DFT results

C₁₄H₁₉CrNO₂S₂ in P1̄ by r²SCAN+rVV10 -> splitting of the top two valence bands 0.01 eV
SnVSe₂ in R3̄m by r2SCAN -> DOS at the Fermi level (SOC included) 0.61 per eV per atom
RbTlNiBr₆ in P312 by HSE06 -> calculated smallest valence-to-conduction band separation at the same k-point 2.61 eV, calculated Eg (with SOC) 2.46 eV
Hf₂CuGe₂ in C2/m by r2SCAN -> Im ε_inter at ħω = 0.5 eV 38, Im ε_inter at ħω = 0.75 eV 29, Im ε_inter at ħω = 1 eV 26, Im ε_inter at ħω = 1.25 eV 25, Im ε_inter at ħω = 1.5 eV 24, Im ε_inter at ħω = 2 eV 19
La₃Au₄Al₄ in Immm by r2SCAN -> DOS at the Fermi level (SOC included) 0.63 per eV per atom
α-Fe₂O(PO₄) by HSE06 -> calculated smallest valence-to-conduction band separation at the same k-point 1.99 eV
InCu₃S₂ in C2/m by r2SCAN (remark: doubtful) -> directionally averaged hole effective mass (harmonic mean) 0.435 m_0
Zn₃In₂S₆ in P3m1 by revPBE+D3 -> calculated energy gap 0.25 eV [expt.: band gap 2.74 eV (powder, diffuse reflectance)]
Y2CoPt3Si4 in P-4m2 by r2SCAN -> C13 136.6 GPa, C33 242.1 GPa, C44 75.46 GPa, largest on-site spin moment 1.158 Bohr magnetons, ν_VRH 0.325, aggregate compressional wave velocity VP 5.126 km s⁻¹
NaCu₂VSe₄ in P4̄2m, on the lattice of AgCu2VSe4 by r2SCAN -> min. optical phonon freq. at Γ (imag. as negative) 33.32 cm-1
ZrGe₂C₃ in Imm2 by PBEsol -> min. optical phonon freq. at Γ (imag. as negative) 125.4 cm-1
Rb₃YF₇ in Cm by r²SCAN shifted to the HSE06 gap -> direct optical absorption onset E_onset at 1 μm⁻¹ 3.15 eV, calculated absorption onset energy minus bandgap 0.01 eV, direct optical absorption onset E_onset at 10 μm⁻¹ 3.44 eV, α_direct at λ = 589 nm 0.00 per μm, ideal solar conversion efficiency of a 0.5 micron thick PV cell without phonon-assisted absorption 2.8 %
DyTlPo2 in R-3m by r²SCAN+rVV10 (remark: 4f levels left out) -> energy above the convex hull 0.0 meV atom⁻¹, calculated density 9.07 g/cm³, energy of formation including the spin-orbit interaction -0.857 eV/atom
PrSn3 in Pm-3m by r2SCAN -> real part of the relative permittivity at 633 nm -19, imaginary part of the relative permittivity at 633 nm 23
InAl3P4 in P-43m by HSE06 -> calculated lowest direct bandgap 2.428 eV
hexagonal La₂O₃ in P3̄m1, substitutional Zr impurity at the La site neighboring H in an interstitial position by HSE06 (remark: a level of Zr_La(0) may be missing) -> Eb (isolated defects minus complex) for neutral pair from neutral constituents 3.45 eV
Ba₂ZnN₂ in I4/mmm, vacancy on the Zn sublattice by HSE06 (remark: further charges may be stable) -> ε(2+/3+) − Ev 0.48 eV, Ec − ε(2+/3+) 0.80 eV
Sc3NiSi3 in C2/m, (20-1) surface, ending in Sc over ScSi by r2SCAN -> outward relaxation of surface Sc atoms relative to the slab center -0.20 Å
MgCu₂ZrTe₄ in I4̄2m by PET-OMat-S (machine-learned potential) -> bulk elastic modulus 44 GPa
V₂WIr₅ in Pbam by r2SCAN -> Im ε_inter at ħω = 0.5 eV 97, Im ε_inter at ħω = 0.75 eV 97, Im ε_inter at ħω = 1 eV 86, Im ε_inter at ħω = 1.25 eV 62, Im ε_inter at ħω = 1.5 eV 48, Im ε_inter at ħω = 2 eV 36
BaRhSeO6 in P312, on the lattice of BaRhTeO6 by PBEsol -> spin polarisation near the Fermi level -69.24 %, largest on-site spin moment 0.528 Bohr magnetons
Ba₃InS₄Cl in I4/mcm by r²SCAN+rVV10 (remark: without LO-TO splitting) -> top zone-centre optical mode 358 cm-1
Ca₂CuTeO₆ in P2₁/c by r2SCAN -> formation energy from the elements -2.03 eV/atom
ZnRh₂Se₄ in Fd3̄m by r2SCAN -> square root of the per-axis mean-square displacement (MSD) of Zn at 0 K 0.046 Å, square root of the per-axis mean-square displacement (MSD) of Rh at 0 K 0.033 Å, square root of the per-axis mean-square displacement (MSD) of Se at 0 K 0.037 Å